Simulation summary

| Formula | Symmetry | System | Theory | Result | experimental value |
|---|---|---|---|---|---|
| monoclinic Cu11GaY | C2/m | - | DFT (r2SCAN) | energy above the ground-state hull 29 meV per atom; crystal binding energy relative to isolated atoms 3.95 eV atom⁻¹; density of states at the Fermi level 0.35 per eV per atom; unenhanced Sommerfeld coefficient γ 10.7 mJ/(mol K²); ρ_calc 8.35 g/cm³ | - |
| LaSbOSe2 | P4/nmm | - | r²SCAN+rVV10 | energy above the ground-state hull 0.0 meV per atom; crystal binding energy relative to isolated atoms 4.93 eV atom⁻¹; density of states at the Fermi level 0.005 per eV per atom; unenhanced Sommerfeld coefficient γ 0.055 mJ/(mol K²); ρ_calc 6.04 g/cm³; ΔH_f (incl. SOC) -1.875 eV atom⁻¹ | - |
| tetragonal Co2GaIr2Ti2Zn | P-4m2 | - | DFT (r2SCAN) | energy above the ground-state hull 10 meV per atom; crystal binding energy relative to isolated atoms 5.32 eV atom⁻¹; density of states at the Fermi level 0.29 per eV per atom; unenhanced Sommerfeld coefficient γ 5.52 mJ/(mol K²); ρ_calc 11.35 g/cm³; ΔH_f (incl. SOC) -0.637 eV atom⁻¹ | - |
| hexagonal C2Hf2Nb2SSe | P-6m2 | SL with (m, n) = (1, 1) | PBEsol+DMFT | Sommerfeld coefficient γ 7.248 mJ/(mol K²) | - |
| monoclinic AlLa2N3 | C2/c | - | DFT (r2SCAN) | C_V at 50 K 24.6 J/(mol K); C_V at 100 K 56.4 J/(mol K); C_V at 200 K 97.2 J/(mol K); C_V at 298 K 118.2 J/(mol K); C_V at 600 K 139.8 J/(mol K); C_V at 1000 K 145.8 J/(mol K) | - |
| hexagonal AsC2InMo4 | P-6m2 | keeping the V4InC2As lattice | PBEsol+DMFT | Sommerfeld coefficient γ 11.584 mJ/(mol K²) | - |
| cubic MgNi2Sn | Fm-3m | - | DFT (r2SCAN) | energy above the ground-state hull 14 meV per atom; crystal binding energy relative to isolated atoms 3.80 eV atom⁻¹; density of states at the Fermi level 0.48 per eV per atom; unenhanced Sommerfeld coefficient γ 4.52 mJ/(mol K²); ρ_calc 7.58 g/cm³; ΔH_f (incl. SOC) -0.231 eV atom⁻¹ | - |
| rhombohedral CaP2Zr | R-3m | - | DFT (PBEsol) | lowest zone-centre optic mode frequency (negative when imaginary) 156.7 1/cm; isotropically averaged linear thermal expansion coefficient (TEC) at 300 K 9.995 ×10⁻⁶ K⁻¹; linear thermal expansivity normal to the c-axis at 300 K 9.788 ×10⁻⁶ K⁻¹; linear thermal expansion coefficient parallel to the c axis at 300 K 10.41 ×10⁻⁶ K⁻¹; mode-averaged Grüneisen parameter at T = 300 K 1.423; heat capacity C_p at 300 K 91.68 J/(mol K) | - |
| HP3-silicon(IV) sulfide (SiS2) | - | - | DFT-LDA | lowest zone-centre optic mode frequency (negative when imaginary) 119.4 1/cm; isotropically averaged linear thermal expansion coefficient (TEC) at 300 K 10.17 ×10⁻⁶ K⁻¹; mode-averaged Grüneisen parameter at T = 300 K 0.530; heat capacity C_p at 300 K 61.50 J/(mol K); S_298.15 70.77 J/(mol K) | SiS2 (Ibam): heat capacity 77.5 J/(mol K) (298 K), standard entropy 80.3 J/(mol K) (298 K) |
| La3Y2Si5 | C2/m | - | PET-OMat, harmonic, on a structure that the potential relaxed and DFT didn't | upper-to-lower edge frequency ratio of the lowest phonon band gap (machine-learning potential, 1 if no gap) 1.12; zero-point energy from a machine-learned potential 33.1 meV per atom; harmonic lattice entropy at 298 K from ML force field phonons 323 J/(mol K) | - |
| Y3AuIn3 | C2/m | - | DFT (r2SCAN) | energy above the ground-state hull 43 meV per atom; crystal binding energy relative to isolated atoms 3.98 eV atom⁻¹; density of states at the Fermi level 0.48 per eV per atom; unenhanced Sommerfeld coefficient γ 7.91 mJ/(mol K²); ρ_calc 7.35 g/cm³; ΔH_f (incl. SOC) -0.710 eV atom⁻¹ | - |
| monoclinic Mo3Ta | P21/m | - | DFT (r2SCAN) | energy above the ground-state hull 7 meV per atom; crystal binding energy relative to isolated atoms 6.35 eV atom⁻¹; density of states at the Fermi level 0.39 per eV per atom; unenhanced Sommerfeld coefficient γ 3.72 mJ/(mol K²); ρ_calc 12.06 g/cm³; ΔH_f (incl. SOC) -0.137 eV atom⁻¹ | - |
| Fe3CuSb8 | P2/m | - | DFT (r2SCAN) | energy above the ground-state hull 81 meV per atom; crystal binding energy relative to isolated atoms 3.11 eV atom⁻¹; density of states at the Fermi level 0.35 per eV per atom; unenhanced Sommerfeld coefficient γ 10.0 mJ/(mol K²); ρ_calc 7.80 g/cm³; ΔH_f (incl. SOC) 0.082 eV atom⁻¹ | - |
| tetragonal nickel diselenide (NiSe2) | I41/amd | - | PBEsol+DMFT | Sommerfeld coefficient γ 3.744 mJ/(mol K²) | NiSe2 (Pa-3): Sommerfeld coefficient 8.49 mJ/(mol K²) (by heat capacity) |
| NbFeNiIr | Pmmm | - | DFT (r2SCAN) | energy above the ground-state hull 54 meV per atom; crystal binding energy relative to isolated atoms 6.03 eV atom⁻¹; density of states at the Fermi level 0.39 per eV per atom; unenhanced Sommerfeld coefficient γ 3.72 mJ/(mol K²); ρ_calc 12.39 g/cm³; ΔH_f (incl. SOC) -0.314 eV atom⁻¹ | - |
| orthorhombic Mo4NbW2 | Fmmm | (100) facet, 4.7 Å thin film | PBEsol+DMFT | Sommerfeld coefficient γ 22.393 mJ/(mol K²) | - |